Calculated properties

SnTe2 in P63mc, -1% biaxial strain in the (0001) plane
functional: DFT (LDA)
remark: doubtful: it relaxed to a cell whose proportions differ from the given one's by over 8%
N(E) within ~0.2 eV of E<sub>F</sub>: 0.520 states/eV per atom
strain energy: 1.326 meV atom⁻¹
average in-plane stress (tensile positive): -0.659 GPa

strontium sulfate in P6<sub>4</sub>22
functional: DFT-r2SCAN
electron DOS effective mass: 0.62 mₑ
conduction-band effective DOS at room temperature: 1.2e+19 per cm³
energy distance from the lowest conduction band to the next: 1.90 eV
valence-band hole effective mass: 6.7 mₑ
m<sub>dh</sub>*: 5.5 mₑ
effective DOS N<sub>v</sub> (T = 300 K): 3.2e+20 per cm³

ordered In<sub>0.75</sub>Ga<sub>0.25</sub>As in P-4m2, +1.5% biaxial strain parallel to (110)
functional: DFT (LDA)
remark: without LO-TO splitting
top zone-centre optical mode: 247 cm⁻¹

V<sub>4</sub>InGaC<sub>2</sub> in P-6m2
functional: DFT-PBEsol
remark: without LO-TO splitting
top zone-centre optical mode: 712 cm⁻¹

Li2O in I41/amd
functional: DFT-r2SCAN
E<sub>onset</sub> (α = 10 μm⁻¹): 4.239 eV
reflectivity R(λ = 589 nm): 8.208 %
index of refraction at 589 nm: 1.803
k (589 nm): 0.001
index of refraction at 193 nm: 1.864
k (193 nm): 1.236
experiment: Li2O (cubic, Fm-3m): refractive index = 1.644 (at 589 nm, 298 K)

Ni<sub>2</sub>MnV<sub>3</sub>(PO<sub>4</sub>)<sub>6</sub> in P1
functional: r2SCAN+U
shear modulus: 53.4 GPa
modulus of elasticity: 143 GPa
Poisson's ratio ν: 0.34
theoretical density: 3.50 g/cm^3
incompressibility K: 145 GPa
universal elastic anisotropy index: 0.71

SrCa2V2O8 in R-3m
functional: DFT-r2SCAN
non-SOC r2SCAN band gap: 3.90 eV

fcc Ir in Fm-3m
functional: DFT-r2SCAN
EPC constant λ: 0.43
T<sub>c</sub>: 0.58 K
anisotropic superconducting transition temperature: 0.64 K
Tc (McMillan): 0.63 K
Allen–Dynes T<sub>c</sub>: 0.64 K
superconducting energy gap: 0.088 meV
experiment: electron–phonon coupling constant = 0.34 (by McMillan's formula, inverted McMillan formula from Tc and the Debye temperature), superconducting temperature = 0.1125 K (A1)

Cd2ZnO3 in Imm2, holes
functional: r2SCAN + spin-orbit coupling
remark: The undoped crystal's own electrons and holes change the coefficient by 10 μV/K or more up to 10¹⁸ per cm³ at 300 K, up to 10²⁰ at 600 K and up to 10²⁰ at 900 K, and the second set's often at heavier doping and lower temperature too. Those values, of which some even have their sign reversed, hang on the gap, and on giving electrons and holes the same relaxation time. r2SCAN usually makes a gap too narrow. HSE06 gives these bands a gap of 1.25 eV
(S²σ/τ)_max at room temperature: 19 ×10¹⁰ W/(m K² s)
(S²σ/τ)_max at T = 600 K: 50 ×10¹⁰ W/(m K² s)
(S²σ/τ)_max at T = 900 K: 75 ×10¹⁰ W/(m K² s)

Sc<sub>2</sub>Rh<sub>4</sub>GeSi in Amm2
functional: DFT-r2SCAN
mean atomic volume: 15.2 Å³ per atom

MnTiV<sub>4</sub>O<sub>12</sub> in C2
functional: r2SCAN+U shifted to the HSE06 gap
refractive index at 32° from [001] at a wavelength of 589 nm: 2.25
real part of the refractive index at 589 nm with the electric field 14° off the a axis: 2.33
real part of the refractive index for E ∥ b at 589 nm: 2.34

germanium arsenide in I4mm
functional: DFT-r2SCAN
incompressibility: 72 GPa